## K8Sb2Te (#71)
r2SCAN+rVV10 results
E_above_hull: 2 meV/atom
cohesive energy E_c: 2.13 eV atom⁻¹
mass density: 2.64 g/cm^3
energy of formation including the spin-orbit interaction: -0.725 eV atom⁻¹

## BaCuPuSe3 (#63)
r2SCAN+rVV10 results
E_above_hull: 0.0 meV/atom
cohesive energy E_c: 4.75 eV atom⁻¹
mass density: 7.18 g/cm^3
energy of formation including the spin-orbit interaction: -1.702 eV atom⁻¹

## Fr2LiGaF6 (#164)
r2SCAN results
E_above_hull: 0.0 meV/atom
mass density: 5.91 g/cm^3
energy of formation including the spin-orbit interaction: -3.047 eV atom⁻¹

## BaAgSb (#160)
r2SCAN+rVV10 results
E_above_hull: 105 meV/atom
cohesive energy E_c: 3.55 eV atom⁻¹
mass density: 6.29 g/cm^3
energy of formation including the spin-orbit interaction: -0.821 eV atom⁻¹

## K5Li2EuF10 (#62)
r2SCAN results
E_above_hull: 0.0 meV/atom
cohesive energy E_c: 4.27 eV atom⁻¹
mass density: 3.41 g/cm^3

## C8H11N7O5 (#2)
r2SCAN+rVV10 results
E_above_hull: 433 meV/atom
cohesive energy E_c: 4.50 eV atom⁻¹
mass density: 1.68 g/cm^3

## C10H10N2O2S (Cc)
r2SCAN+rVV10 results
E_above_hull: 210 meV/atom
cohesive energy E_c: 4.93 eV atom⁻¹
mass density: 1.48 g/cm^3

## C7H8ClNO3S (#9)
r2SCAN+rVV10 results
E_above_hull: 217 meV/atom
cohesive energy E_c: 4.69 eV atom⁻¹
mass density: 1.76 g/cm^3

## Ce6B2C3Br3 (P2/m)
r2SCAN results
remark: One compound that might be among its lowest competing phases, Ce3C2Br3 (from the Materials Project, space group C222_1, with 64 atoms in its primitive cell), went uncalculated, so the energy above the hull may be too low
E_above_hull: 0.0 meV/atom

## K3HSe2O8 (#15)
r2SCAN results
E_above_hull: 0.0 meV/atom
cohesive energy E_c: 3.71 eV atom⁻¹
mass density: 3.11 g/cm^3

## CoCrPaO6 (P-1)
r2SCAN+U results
E_above_hull: 169 meV/atom
mass density: 6.59 g/cm^3
energy of formation including the spin-orbit interaction: -2.417 eV atom⁻¹

## MoF5 (C2/c)
r2SCAN+U+rVV10 results
E_above_hull: 53 meV/atom
mass density: 4.03 g/cm^3
expt.: MoF5 (monoclinic, C2/m): density = 3.5 g/cm³ (298 K)